DFT results

Formula & Space group & Case & Functional & Remark & Result & experimental value \\
\hline
WMoRe2B2 & Fmm2 & - & r²SCAN & - & density 15.79 g/cm³; cohesive energy 7.12 eV/atom; states at Fermi level 0.57 per eV per atom & - \\
Bi3Na7O10 & #2 & - & r²SCAN+D3 & - & calculated least direct gap 1.61 eV & - \\
alpha-LiGaO2 & R-3m & - & r²SCAN, harmonic & - & lowest optical phonon at Γ (negative if imaginary) by r2SCAN 213 cm⁻¹; highest phonon at Γ without the LO shift by r2SCAN 593 cm⁻¹; lowest phonon among the waves that double the cell (negative if imaginary) by r2SCAN 76 cm⁻¹; most imaginary phonon (negative, or 0 if there is none) by r2SCAN 0 cm⁻¹; top of the phonon spectrum by r2SCAN 681 cm⁻¹; mean phonon frequency by r2SCAN 371 cm⁻¹ & - \\
GaAl2As2Bi & #156 & - & HSE06+D3(BJ) & - & calculated band gap 0.00 eV & - \\
V3Bi2Na2F17 & #2 & - & r²SCAN+rVV10 & - & volume 13.9 Å³/atom & - \\
Zn2HgSSe2 & #119 & - & optB88-vdW & - & mean electron mass 0.06 m_e & - \\
hurlbutite (CaBe2P2O8) & - & - & r²SCAN & - & density 2.90 g/cm³; energy above competing phases -57 meV/atom; cohesive energy 5.92 eV/atom & density = 2.88 g/cm³ (hurlbutite, X-ray cell) \\
cubic tantalum carbide & - & - & PBEsol & - & electron-phonon coupling constant λ 0.761; electrons' mean free path at 300 K 4.747 nm & electron–phonon coupling constant = 0.65 (rock salt, powder, by McMillan's formula, specific heat and Tc with McMillan formula) \\
WTiN2 & #164 & under 15 GPa pressure & LAK & - & density of states within about 0.2 eV of the Fermi level 0.177 states/eV per atom & - \\
HgTl2GeSe4 & #121 & - & HSE06 with spin-orbit coupling & - & calculated band gap 0.95 eV & band gap = 1.28 eV (tetragonal I-42m, 300 K, optical absorption) \\
MnSr2GeO6 & #225 & - & r²SCAN & - & calculated least direct gap 0.86 eV & - \\
A15 Nb3Te & - & - & r²SCAN+rVV10 & - & share of sunlight that a flat surface absorbs 39 %; redness a* less yellowness b* -7 & - \\
beta-sodium disulfide & - & - & SCAN & - & hole mass (harmonic mean over directions) 1.022 m_e & - \\
Al3SbAs2 & #119 & - & PBEsol & doubtful & mean electron mass 0.33 m_e & - \\
NiCo3Si2 & #11 & double counting: fixed, kelvin: 600 & PBEsol+DMFT at 600 K with a fixed double counting & - & magnetic ions' share of the states at the poorer edge of the gap by DMFT, taken as 0 if there is no gap or a wide band sets it 0.0 % & - \\
TiSi2C3 & #119 & - & PET-OMAD-S (machine-learned potential) & - & lowest optical phonon at the zone centre (negative if imaginary) 205.4 cm⁻¹; mean lattice thermal conductivity at 300 K 113.7 W/(m K); lattice thermal conductivity across the c axis at 300 K 139.8 W/(m K); mean lattice thermal conductivity at 300 K with a single isotope of each element 126.7 W/(m K) & - \\
AlB2N3 & #119 & (100)-plane biaxial strain: +1% & PBEsol & - & lowest optical phonon at the zone centre (negative if imaginary) 327.6 cm⁻¹; mean lattice thermal conductivity at 300 K 163.2 W/(m K); lattice thermal conductivity across the c axis at 300 K 188.9 W/(m K); mean lattice thermal conductivity at 300 K with a single isotope of each element 174.0 W/(m K) & - \\
GaScN2 & #156 & - & LDA & - & calculated smallest direct gap 2.535 eV & - \\
BiTeI6 & R3 & - & rev-vdW-DF2 & - & density 5.48 g/cm³; energy above competing phases 100 meV/atom; states at Fermi level 0.87 per eV per atom & - \\
zinc-blende GaAs & F-43m & - & PET-MAD-S 1.6 (machine-learned potential) & - & volume 22.8 Å³/atom & volume = 22.59 Å³/atom (diffraction) \\
CdLiCsTe2 & #119 & - & DD-r²SCANH with spin-orbit coupling & - & calculated band gap 2.77 eV & - \\
KCsSe & #216 & - & HSEsol & - & calculated smallest direct gap 3.188 eV & - \\
beta-MnO2 & P42/mnm & double counting: following, kelvin: 600 & PBEsol+DMFT at 600 K with no U on the anions, paramagnetic & - & paramagnet's gap by DMFT 0.9 eV; paramagnet's largest lasting local moment along one axis by DMFT 2.8 μB; largest instantaneous local moment along one axis by DMFT 3.03 μB & MnO2 (P42/mnm): band gap = 0.26 eV (powder) \\
Ag3NbSbO2(PO4)3 & Cc & - & r²SCAN & - & net moment 0.00 μB/atom & - \\